{"compound": "CuIr2O6", "space_group": "P42/mnm", "method": "DFT (r2SCAN)", "energy above the convex hull [meV atom⁻¹]": 0.0, "crystal binding energy relative to isolated atoms [eV/atom]": 4.75, "N(E_F) [per eV per atom]": 0.47, "bare Sommerfeld coefficient [mJ/(mol K²)]": 9.99, "density ρ [g/cm³]": 9.70, "E_form (SOC) [eV/atom]": -0.864}
{"compound": "EuNaP2S6", "space_group": "P-1", "method": "DFT (r2SCAN)", "energy above the convex hull [meV atom⁻¹]": 17, "crystal binding energy relative to isolated atoms [eV/atom]": 3.75, "N(E_F) [per eV per atom]": 0.55, "bare Sommerfeld coefficient [mJ/(mol K²)]": 13.0, "density ρ [g/cm³]": 3.01}
{"compound": "Ir3ZrY2", "space_group": "P-3m1", "method": "DFT (r2SCAN)", "energy above the convex hull [meV atom⁻¹]": 65, "crystal binding energy relative to isolated atoms [eV/atom]": 6.74, "N(E_F) [per eV per atom]": 0.56, "bare Sommerfeld coefficient [mJ/(mol K²)]": 7.92, "density ρ [g/cm³]": 12.15, "E_form (SOC) [eV/atom]": -0.834}
{"compound": "CuLaAsP", "space_group": "Imm2", "method": "DFT (r2SCAN)", "energy above the convex hull [meV atom⁻¹]": 62, "crystal binding energy relative to isolated atoms [eV/atom]": 4.47, "N(E_F) [per eV per atom]": 0.20, "bare Sommerfeld coefficient [mJ/(mol K²)]": 1.92, "density ρ [g/cm³]": 6.27}
{"compound": "ZrHfN2", "space_group": "P4/mmm", "method": "DFT (r2SCAN)", "energy above the convex hull [meV atom⁻¹]": 64, "crystal binding energy relative to isolated atoms [eV/atom]": 7.31, "N(E_F) [per eV per atom]": 0.31, "bare Sommerfeld coefficient [mJ/(mol K²)]": 2.96, "density ρ [g/cm³]": 10.46, "E_form (SOC) [eV/atom]": -1.903}
{"compound": "Ho5Ga3", "space_group": "P63/mcm", "method": "DFT (r2SCAN)", "energy above the convex hull [meV atom⁻¹]": 33, "N(E_F) [per eV per atom]": 0.90, "bare Sommerfeld coefficient [mJ/(mol K²)]": 17.04, "density ρ [g/cm³]": 8.38, "non-4f contribution to the total magnetic moment [μB per formula unit]": 0.82}
{"compound": "Ni4Ca2Ge3P", "space_group": "P4mm", "method": "DFT (r2SCAN)", "energy above the convex hull [meV atom⁻¹]": 1, "crystal binding energy relative to isolated atoms [eV/atom]": 4.43, "N(E_F) [per eV per atom]": 0.57, "bare Sommerfeld coefficient [mJ/(mol K²)]": 13.5, "density ρ [g/cm³]": 5.93}
{"compound": "Rh3BaSi6", "space_group": "Cmcm", "method": "DFT (r2SCAN)", "energy above the convex hull [meV atom⁻¹]": 144, "crystal binding energy relative to isolated atoms [eV/atom]": 5.15, "N(E_F) [per eV per atom]": 0.31, "bare Sommerfeld coefficient [mJ/(mol K²)]": 7.2, "density ρ [g/cm³]": 5.83}
{"compound": "PtAs2", "space_group": "Pnnm", "method": "DFT (r2SCAN)", "energy above the convex hull [meV atom⁻¹]": 36, "crystal binding energy relative to isolated atoms [eV/atom]": 4.36, "N(E_F) [per eV per atom]": 0.09, "bare Sommerfeld coefficient [mJ/(mol K²)]": 0.63, "density ρ [g/cm³]": 10.21, "E_form (SOC) [eV/atom]": -0.552, "observed": "PtAs2 (Pa-3): formation enthalpy = -176 kJ/mol, or -0.607 eV per atom (at 298 K, from decomposition pressures by torsion effusion); PtAs2 (sperrylite, Pa-3): density = 10.6 g/cm³ (natural mineral)"}
{"compound": "Cu6Sr4F19", "space_group": "I23", "method": "DFT (r2SCAN)", "energy above the convex hull [meV atom⁻¹]": 41, "crystal binding energy relative to isolated atoms [eV/atom]": 4.40, "N(E_F) [per eV per atom]": 0.27, "bare Sommerfeld coefficient [mJ/(mol K²)]": 18.6, "density ρ [g/cm³]": 4.91}
{"compound": "CuPt2Sc", "space_group": "Pmmm", "method": "DFT (r2SCAN)", "energy above the convex hull [meV atom⁻¹]": 81, "crystal binding energy relative to isolated atoms [eV/atom]": 5.69, "N(E_F) [per eV per atom]": 0.27, "bare Sommerfeld coefficient [mJ/(mol K²)]": 2.60, "density ρ [g/cm³]": 13.54, "E_form (SOC) [eV/atom]": -0.846}
{"compound": "In2IrBa8", "space_group": "C2/m", "method": "DFT (r2SCAN)", "energy above the convex hull [meV atom⁻¹]": 62, "crystal binding energy relative to isolated atoms [eV/atom]": 2.84, "N(E_F) [per eV per atom]": 0.74, "bare Sommerfeld coefficient [mJ/(mol K²)]": 19.2, "density ρ [g/cm³]": 5.36, "E_form (SOC) [eV/atom]": -0.268}
{"compound": "CaSr3Si8", "space_group": "R32", "method": "DFT (r2SCAN)", "energy above the convex hull [meV atom⁻¹]": 15, "crystal binding energy relative to isolated atoms [eV/atom]": 4.14, "N(E_F) [per eV per atom]": 0.15, "bare Sommerfeld coefficient [mJ/(mol K²)]": 4.1, "density ρ [g/cm³]": 3.20}
{"compound": "InRh3Hf2", "space_group": "P-3m1", "method": "DFT (r2SCAN)", "energy above the convex hull [meV atom⁻¹]": 31, "crystal binding energy relative to isolated atoms [eV/atom]": 6.11, "N(E_F) [per eV per atom]": 0.75, "bare Sommerfeld coefficient [mJ/(mol K²)]": 10.68, "density ρ [g/cm³]": 12.75, "E_form (SOC) [eV/atom]": -0.870}
{"compound": "Ag7Pd3", "space_group": "C2/m", "method": "DFT (r2SCAN)", "energy above the convex hull [meV atom⁻¹]": 1, "crystal binding energy relative to isolated atoms [eV/atom]": 3.31, "N(E_F) [per eV per atom]": 0.25, "bare Sommerfeld coefficient [mJ/(mol K²)]": 5.9, "density ρ [g/cm³]": 10.83}
{"compound": "SnNiTi", "space_group": "Pnma", "method": "DFT (r2SCAN)", "energy above the convex hull [meV atom⁻¹]": 232, "crystal binding energy relative to isolated atoms [eV/atom]": 4.55, "N(E_F) [per eV per atom]": 0.69, "bare Sommerfeld coefficient [mJ/(mol K²)]": 4.92, "density ρ [g/cm³]": 7.56, "E_form (SOC) [eV/atom]": -0.349, "observed": "SnNiTi (AgAsMg type, F-43m): density = 7.14 g/cm³ (powder, X-ray density)"}
{"compound": "Ru2Ca2Si2C", "space_group": "C2/m", "method": "DFT (r2SCAN)", "energy above the convex hull [meV atom⁻¹]": 24, "crystal binding energy relative to isolated atoms [eV/atom]": 5.44, "N(E_F) [per eV per atom]": 0.35, "bare Sommerfeld coefficient [mJ/(mol K²)]": 5.88, "density ρ [g/cm³]": 4.80}
{"compound": "Al3Cr", "space_group": "I4/mmm", "method": "DFT (r2SCAN)", "energy above the convex hull [meV atom⁻¹]": 20, "crystal binding energy relative to isolated atoms [eV/atom]": 3.75, "N(E_F) [per eV per atom]": 0.23, "bare Sommerfeld coefficient [mJ/(mol K²)]": 2.16, "density ρ [g/cm³]": 3.74}
{"compound": "AlAu6Ti", "space_group": "C2/m", "method": "DFT (r2SCAN)", "energy above the convex hull [meV atom⁻¹]": 57, "crystal binding energy relative to isolated atoms [eV/atom]": 3.87, "N(E_F) [per eV per atom]": 0.30, "bare Sommerfeld coefficient [mJ/(mol K²)]": 5.60, "density ρ [g/cm³]": 15.51, "E_form (SOC) [eV/atom]": -0.288}
{"compound": "Ga2MgCa4", "space_group": "R-3m", "method": "DFT (r2SCAN)", "energy above the convex hull [meV atom⁻¹]": 50, "crystal binding energy relative to isolated atoms [eV/atom]": 2.56, "N(E_F) [per eV per atom]": 0.63, "bare Sommerfeld coefficient [mJ/(mol K²)]": 10.36, "density ρ [g/cm³]": 2.68}
{"compound": "ZnSr2Ge3", "space_group": "Fmmm", "method": "DFT (r2SCAN)", "energy above the convex hull [meV atom⁻¹]": 26, "crystal binding energy relative to isolated atoms [eV/atom]": 3.36, "N(E_F) [per eV per atom]": 0.38, "bare Sommerfeld coefficient [mJ/(mol K²)]": 5.34, "density ρ [g/cm³]": 5.17}
{"compound": "Sc3PdO", "space_group": "I4/mcm", "method": "DFT (r2SCAN)", "energy above the convex hull [meV atom⁻¹]": 0.0, "crystal binding energy relative to isolated atoms [eV/atom]": 5.52, "N(E_F) [per eV per atom]": 0.84, "bare Sommerfeld coefficient [mJ/(mol K²)]": 9.85, "density ρ [g/cm³]": 5.22}
{"compound": "ZnPdEu2", "space_group": "Pmc2_1", "method": "DFT (r2SCAN)", "energy above the convex hull [meV atom⁻¹]": 0.0, "crystal binding energy relative to isolated atoms [eV/atom]": 3.01, "N(E_F) [per eV per atom]": 0.64, "bare Sommerfeld coefficient [mJ/(mol K²)]": 6.00, "density ρ [g/cm³]": 7.51}
{"compound": "Sn3TeSe6", "space_group": "P2_1/m", "method": "r²SCAN+rVV10", "energy above the convex hull [meV atom⁻¹]": 105, "crystal binding energy relative to isolated atoms [eV/atom]": 3.21, "N(E_F) [per eV per atom]": 0.006, "bare Sommerfeld coefficient [mJ/(mol K²)]": 0.14, "density ρ [g/cm³]": 5.69, "E_form (SOC) [eV/atom]": -0.286}
{"compound": "Sc4P3Se", "space_group": "Cmmm", "method": "DFT (r2SCAN)", "energy above the convex hull [meV atom⁻¹]": 8, "crystal binding energy relative to isolated atoms [eV/atom]": 5.39, "N(E_F) [per eV per atom]": 0.22, "bare Sommerfeld coefficient [mJ/(mol K²)]": 4.24, "density ρ [g/cm³]": 3.82}
{"compound": "ZrAu", "space_group": "P4/mmm", "method": "DFT (r2SCAN)", "energy above the convex hull [meV atom⁻¹]": 76, "crystal binding energy relative to isolated atoms [eV/atom]": 5.08, "N(E_F) [per eV per atom]": 0.85, "bare Sommerfeld coefficient [mJ/(mol K²)]": 4.02, "density ρ [g/cm³]": 12.17, "E_form (SOC) [eV/atom]": -0.561}
{"compound": "PtLa2Se", "space_group": "P6_3/mmc", "method": "r²SCAN+rVV10", "energy above the convex hull [meV atom⁻¹]": 92, "crystal binding energy relative to isolated atoms [eV/atom]": 5.98, "N(E_F) [per eV per atom]": 0.29, "bare Sommerfeld coefficient [mJ/(mol K²)]": 2.72, "density ρ [g/cm³]": 8.06, "E_form (SOC) [eV/atom]": -1.650}
{"compound": "GaPt2Ba5O11", "space_group": "Pnma", "method": "DFT (r2SCAN)", "energy above the convex hull [meV atom⁻¹]": 1, "crystal binding energy relative to isolated atoms [eV/atom]": 5.08, "N(E_F) [per eV per atom]": 0.37, "bare Sommerfeld coefficient [mJ/(mol K²)]": 16.3, "density ρ [g/cm³]": 7.10, "E_form (SOC) [eV/atom]": -2.166}
{"compound": "Sn6Ni6Sr", "space_group": "Immm", "method": "DFT (r2SCAN)", "energy above the convex hull [meV atom⁻¹]": 128, "crystal binding energy relative to isolated atoms [eV/atom]": 3.98, "N(E_F) [per eV per atom]": 0.59, "bare Sommerfeld coefficient [mJ/(mol K²)]": 18.1, "density ρ [g/cm³]": 8.68, "E_form (SOC) [eV/atom]": -0.185}
{"compound": "Pt3Sn2Ge2", "space_group": "C2/m", "method": "DFT (r2SCAN)", "energy above the convex hull [meV atom⁻¹]": 91, "crystal binding energy relative to isolated atoms [eV/atom]": 4.88, "N(E_F) [per eV per atom]": 0.32, "bare Sommerfeld coefficient [mJ/(mol K²)]": 5.32, "density ρ [g/cm³]": 11.6, "E_form (SOC) [eV/atom]": -0.374}
{"compound": "Rh2ReTi3", "space_group": "P4/mmm", "method": "DFT (r2SCAN)", "energy above the convex hull [meV atom⁻¹]": 6, "crystal binding energy relative to isolated atoms [eV/atom]": 6.18, "N(E_F) [per eV per atom]": 0.58, "bare Sommerfeld coefficient [mJ/(mol K²)]": 8.22, "density ρ [g/cm³]": 10.01, "E_form (SOC) [eV/atom]": -0.755}
{"compound": "Mo5V6Ge", "space_group": "Immm", "method": "DFT (r2SCAN)", "energy above the convex hull [meV atom⁻¹]": 44, "crystal binding energy relative to isolated atoms [eV/atom]": 5.18, "N(E_F) [per eV per atom]": 0.61, "bare Sommerfeld coefficient [mJ/(mol K²)]": 17.4, "density ρ [g/cm³]": 8.35}